First-principles data

[DD-RSH-CAM] rhombohedral ScI3 in R-3, rhombohedral, Sc(i) defect (remark: further charges may be stable): transition level above valence band (+3/+2) = 1.73 eV, transition level below conduction band (+3/+2) = 2.25 eV, transition level above valence band (+2/+1) = 2.94 eV, transition level below conduction band (+2/+1) = 1.04 eV, transition level above valence band (+1/0) = 3.27 eV, transition level below conduction band (+1/0) = 0.71 eV
[diffusion Monte Carlo on cohesion (with LDA's fixed nodes, against r2SCAN)] orthorhombic Li2BaTe2 in Pnma, orthorhombic: correction by diffusion Monte Carlo to the cohesive energy = 0.12 eV per atom
[r2SCAN+rVV10] tetragonal LiBaGaSb2 in I-4m2, tetragonal: electron density of states mass = 0.080 m_e, effective density of conduction states at 300 K = 5.7e+17 per cm³, distance to the next conduction band = 0.19 eV, hole mass = 0.13 m_e, hole density of states mass = 0.50 m_e, effective density of valence states at 300 K = 8.8e+18 per cm³
[r2SCAN] orthorhombic YScNi2Zn in Imm2, orthorhombic: mean Bader charge (Y) = 1.51 e, mean Bader charge (Sc) = 1.47 e, mean Bader charge (Ni) = -1.21 e, mean Bader charge (Zn) = -0.57 e
[r2SCAN with HSE06 band edges] anatase (TiO2), Be(Ti) defect (remark: further charges may be stable): zero phonon line (electron capture at charge +1) = 2.08 eV, relaxation energy (electron capture at charge +1) = 1.22 eV, mean phonon energy (electron capture at charge +1) = 83 meV, classical barrier to nonradiative capture (electron capture at charge +1) = 0.15 eV, emission peak if radiative (electron capture at charge +1) = 0.86 eV, emission width at 300 K (electron capture at charge +1) = 0.78 eV
[r2SCAN] rhombohedral MgV4S8 in R-3m, rhombohedral: energy above hull = 57 meV/atom, cohesive energy = 4.55 eV/atom, density = 3.35 g/cm³
[r2SCAN] hexagonal Y2Al in P63/mmc, hexagonal: volume = 26.7 Å³/atom
[EAM (force field)] orthorhombic TaMo5 in Cmmm, orthorhombic, +1% (001) biaxial strain: lowest optical phonon at the zone centre (negative if imaginary) = 140.1 cm⁻¹
[r2SCAN] tetragonal ZnIn2GeN4 in I-42m, tetragonal, Cd(i) defect (remark: with one Zn atom pushed out of its site, may include the filling of a band, with the framework broken): binding energy of one added Cd atom = -4.06 eV
[r2SCAN+rVV10] Ge2Sb2Te5 in P-3m1: layer electron affinity = 4.15 eV, layer thickness between outermost nuclei = 14.24 Å, layer strain when freed = -0.3 %, layer spacing in the crystal = 17.21 Å, shortest contact between layers = 3.88 Å
[TASK] kesterite Ag2ZnSiS4: calculated band gap = 3.13 eV; vs experiment: Ag2ZnSiS4 (Pc): optical gap 3.28 eV (at an unstated temperature, by diffuse reflectance spectroscopy)
[r2SCAN] NbPd12Zn3 in P4/mmm: volume = 14.7 Å³/atom